First-principles data

Within DFT-r2SCAN, NbPt₃Al₂ (P4/mmm, #123) is found to have a Nb quadrupolar asymmetry parameter η_Q of 0.00, an Al-site V_zz of -0.61 ×10²¹ V/m² and an Al quadrupolar asymmetry parameter η_Q of 0.00. Rb₂CuCl₄ (P4/mmm, #123) was studied in r2SCAN+rVV10, where its hull distance equals 29 meV atom⁻¹, its E_coh equals 3.24 eV per atom and its mass per unit volume equals 2.83 g/cm^3. Within r2SCAN+rVV10 with HSE06 band edges, Sb_Se in CsAs₂Se₃ (Pnma, #62) (multiplicity 4, Wyckoff letter c, fractional position 0.09, 0.25, 0.59) is found to have a N_unpaired (q = +2) of 1, a N_unpaired (q = +1) of 0.00, a N_unpaired (q = 0) of 1 and a N_unpaired (q = -1) of 0.00. Within DFT-r2SCAN, MgMoRh₂ (P4/mmm, #123) is found to have a theoretical bandgap of 0.00 eV. Within r2SCAN+SOC, C12H18N2O3S (P-1) is found to have a valence-band spin splitting of 0.00 meV, a VB spin-splitting coefficient α of 0.00 eV Å, a spin splitting Δ_CB of 0.00 meV and a spin-splitting parameter α of the conduction band of 0.00 eV Å. Within DFT-PBEsol, Sr2MgO2ClBr (I4mm) (remark: doubtful) is found to have a m_e* of 0.51 m_e. Within WC, Sr3As2 (P-3m1) (remark: doubtful: it relaxed to a cell whose proportions differ from the given one's by over 8%) is found to have a hole effective mass (harmonic mean over directions) of 0.331 m_e, a modulus of rigidity (Hill average) of 11.36 GPa, a Hill-averaged Young's modulus of 29.79 GPa, an elastic constant C11 of 64.05 GPa and an elastic constant C12 of 32.72 GPa. NbNiIn (F4̄3m, #216) (absolute temperature 600 K) was studied in DFT-r2SCAN, where its cubic force at classical thermal amplitudes (% of harmonic) equals 19, its four-phonon scattering as a percentage of all scattering of heat-carrying phonons equals 7 and its percentage contribution of tunneling to thermal conductivity equals 2. V₃Zn (Cmmm, #65) was studied in DFT-HSE06, where its transverse sound velocity v_t of the polycrystalline aggregate equals 2.779 km/s and its Θ_D (elastic) equals 393.4 K. SrInGeH (P3m1, #156) was studied in MGGAC, where its hole effective mass (harmonic mean over directions) equals 0.185 m_e. Within DFT-r2SCAN, the Ba₁₁In₆O₃(001) surface (I4/mcm, #140) (top layer Ba₄O₃, then 2 Ba and, on the other side, top layer 2 Ba, then Ba₃In₆) is found to have a mean E_surf of 0.50 J m⁻² and a mean direction-averaged surface stress (tensile positive) of 0.5 N/m. Within DFT-r2SCAN, Rh5Pt4 (I4/mmm) is found to have an imaginary dielectric function ε_2 (interband only) at 0.5 eV of 114, an imaginary dielectric function ε_2 (interband only) at 0.75 eV of 73, an imaginary dielectric function ε_2 (interband only) at 1 eV of 56, an imaginary dielectric function ε_2 (interband only) at 1.25 eV of 46, an imaginary dielectric function ε_2 (interband only) at 1.5 eV of 40 and an imaginary dielectric function ε_2 (interband only) at 2 eV of 26. Within r2SCAN+rVV10, a sheet of NbCo₂Te₃ (P2₁/m, #11) (1L) is found to have a cleavage energy E_cl of 0.38 J m⁻². Within r2SCAN+rVV10, against HSE06's band edges, Sb_S in In₂Ga₄S₉ (P4̄n2, #118) is found to have a donor ionisation energy (E_C − E_D) of 0.91 eV, an ionisation energy of the Sb acceptor (E_A − E_VBM) of 2.35 eV and an ionisation energy of the defect's deepest level with respect to the closer band edge of 0.91 eV. Mg₆Sn₅Bi (Immm, #71) was studied in DFT-r2SCAN, where its Bi 6p electron count per atom (filled states) equals 4.0 and its centre of gravity of the occupied Bi 6p states with respect to the Fermi energy equals -3.22 eV. Within r2SCAN+rVV10, K2TiP2 (Ibam) is found to have an n-type DOS effective mass of 2.0 m_e, a conduction band effective density of states N_c at 300 K of 7e+19 per cm³, a splitting between the lowest and second-lowest conduction bands of 0.10 eV, a m_h* of 0.53 m_e, a DOS effective mass m*_DOS (holes) of 2.0 m_e and an effective density of states in the valence band at 300 K of 7e+19 per cm³. Within DFT-r2SCAN, CaLaMgTaO6 (Pc) is found to have a ΔH_f of -3.40 eV per atom. LiEu2(CN2)I3 (Fd-3m) was studied in DFT-r2SCAN, where its average net Bader charge per Li atom equals 0.90 e, its average net Bader charge per Eu atom equals 1.56 e, its average net Bader charge per C atom equals 1.73 e, its average net Bader charge per N atom equals -1.65 e and its average net Bader charge per I atom equals -0.81 e. Within DFT-r2SCAN, the 121Sb Mössbauer spectrum of Nb₂GaSb₃ (P4̄m2, #115) is found to have a mean isomer shift δ with respect to InSb of 1.05 mm/s. chalcopyrite CuGaSe₂ was studied in DFT-HSE06, where its cell volume per atom equals 22.2 A^3/atom. As measured, it has a volume of 21.76 Å³/atom (293 K, diffraction). Hᵢ in ordered In₀.₂₅Al₀.₇₅As (P4̄3m, #215) (in the growth regime where the defect forms most readily) was studied in r2SCAN with HSE06 band edges, where its formation energy with the Fermi level at midgap equals 1.97 eV. Ba₂SrRuO₆ (I4/m, #87) was studied in PET-OMat-S (machine-learned potential) (remark: not the ground state; without LO-TO splitting), where its highest phonon wavenumber at q = 0 (without LO–TO splitting) equals 690 cm-1. Within DFT-r2SCAN, Ag₂GaBSeS₃ (P1, #1) is found to have a static dielectric constant ε_0 of 9.9. Within HSE06+SOC, holes in AgGaGeSe₄ (I4̄, #82) is found to have a peak relaxation-time-normalized power factor at 300 K of 27 ×10¹⁰ W/(m K² s), a peak relaxation-time-normalized power factor at 600 K of 47 ×10¹⁰ W/(m K² s) and a peak relaxation-time-normalized power factor at 900 K of 54 ×10¹⁰ W/(m K² s). Within r2SCAN+U, NaLuFeO₃ (Cmcm, #63) is found to have an effective mass of electrons along the crystallographic b axis of 0.60 m_e, an effective mass of electrons along the crystallographic a axis of 0.69 m_e and an electron effective mass along c of 0.80 m_e. Within r2SCAN+rVV10, SnGeO₃ (R3̄, #148) (absolute temperature 300 K) is found to have a lattice thermal conductivity (k_L) of 21 W/(m K), an isotope-pure lattice thermal conductivity (LTC) of 21 W/(m K), a phonon thermal conductivity κ_ph in grains of size 100 nm of 7.9 W/(m K), a thermal diffusivity due to phonons of 9.8 mm²/s, a ρc_v of 2.12 MJ/(m³ K) and a heat-capacity-weighted anharmonic phonon linewidth as a percentage of frequency of 1.1. Within r2SCAN+rVV10 shifted to the HSE06 gap, RbLaGe₂Cl₈ (P1̄, #2) is found to have a refractive index n at 37° from [100] (λ = 589 nm) of 1.82, a n(589 nm) nearly ⊥ ab of 1.89 and a n (λ = 589 nm, E at 38° to b) of 1.95. Within DFT-r2SCAN, La₂Pd₆GeB (R3̄m, #166) is found to have an average interband dielectric loss factor ε″ over the 800–2500 nm band of 28. tetragonal beta-Bi₂O₃ was studied in DFT-r2SCAN, where its energy separation between the two highest valence bands equals 0.00 eV. NiRu4Ir4 (I4/mmm) was studied in DFT-r2SCAN, where its average interband dielectric loss factor ε″ over the 800–2500 nm band equals 119. Ti₆GeTe₂ (P6̄2m, #189) was studied in DFT-r2SCAN, where its ΔH_f equals -0.56 eV per atom. Within DFT-PBEsol, W6Mo3Cr3C7N5 (P1) is found to have a ΔH_f of -0.28 eV per atom.